Simulation summary

[B1WC] CoPS (No. 31), uniaxial strain ∥ [100]: +2%: cell volume per atom = 13.1 Å³ per atom
[PET-OMat-S (machine-learned potential)] rocksalt OSr, at 16 gigapascals: cell volume per atom = 15.3 Å³ per atom [measured: OSr (Fm-3m) at ambient pressure: volume 17.01 Å³/atom (diffraction)]
[r2SCAN] TaFe (R-3m): cell volume per atom = 14.6 Å³ per atom
[HSE06] LiBa4Bi3O12 (Im-3m): cell volume per atom = 15.3 Å³ per atom
[LDA] CuSSbSi (No. 160): cell volume per atom = 20.7 Å³ per atom
[PBEsol] CrTaF6 (P4/mmm), P4/mmm order with 33% unlike pairs: cell volume per atom = 15.9 Å³ per atom
[HSE06] Cs2I8Sn3 (No. 12): cell volume per atom = 50.7 Å³ per atom
[HSE06] orthorhombic CaCl2 (No. 58): cell volume per atom = 28.9 Å³ per atom [measured: volume 28.09 Å³/atom (diffraction)]
[HSE06] PtTa (No. 51), uniaxial strain ∥ [001]: -1%: cell volume per atom = 16.0 Å³ per atom
[SevenNet-0 (machine-learned potential)] GeNi2Zr (No. 194): cell volume per atom = 14.6 Å³ per atom
[MACE-MPA-0 (machine-learned potential)] Cs3S2Se2Ta (No. 42), +2% isotropic strain within the (001) plane: cell volume per atom = 41.1 Å³ per atom
[r2SCAN] CaMg3Bi3 (R3c): cell volume per atom = 28.4 Å³ per atom